r2SCAN+rVV10 gives C32H18F4 (P-1) a volume per atom of 9.5 Å³/atom.

r2SCAN+rVV10 gives Ir2SnSb (Pmc21) a volume per atom of 18.8 Å³/atom.

r2SCAN+rVV10 predicts that PHF4 (Cmcm) has a volume per atom of 11.8 Å³/atom.

r2SCAN+D3(BJ) predicts that orthorhombic copper metagermanate (#51) has a volume per atom of 11.7 Å³/atom. In experiments on CuGeO3 (Pmma), the volume is 11.95 Å³/atom (diffraction).

r2SCAN+rVV10 gives Ac2 K3 Pu1 S6 (#12) a volume per atom of 29.4 Å³/atom.

HSE06 gives molybdenum mononitride (#194) (under biaxial strain of +1.2% in the (11-20) plane) a volume per atom of 9.9 Å³/atom. In the lab, unstrained MoN (P63mc) shows a volume of 10.01 Å³/atom (diffraction).

r2SCAN+rVV10 gives potassium scandium double molybdate (#164) a volume per atom of 16.9 Å³/atom.

r2SCAN gives Ge2 Mg1 Ni3 (#183) a volume per atom of 14.1 Å³/atom.

r2SCAN predicts that a random alloy of Ir0.254Rh0.746 (Fm-3m) has a volume per atom of 13.8 Å³/atom.

PBEsol predicts that Ge1 P1 Ru2 Sr1 (#107) has a volume per atom of 17.8 Å³/atom.

r2SCAN predicts that Cu1 Ga4 Pd2 Sr1 (#166) has a volume per atom of 18.3 Å³/atom.

r2SCAN gives MgZnC2N4 (R-3m) (2 + 2 superlattice) a volume per atom of 10.7 Å³/atom.

r2SCAN gives B1 Rh6 Sc2 (#225) a volume per atom of 14.0 Å³/atom.

SCAN gives B1 Li2 Pd3 (#212) a volume per atom of 12.8 Å³/atom. Experimentally, it has a volume of 12.83 Å³/atom (diffraction).

r2SCAN+rVV10 gives Pm2 Se6 Tl3 Y1 (#12) a volume per atom of 29.5 Å³/atom.

r2SCAN+rVV10 gives C4HBr2NO2 (#14) a volume per atom of 15.0 Å³/atom. When it is measured, the volume is 15.94 Å³/atom (298 K, diffraction).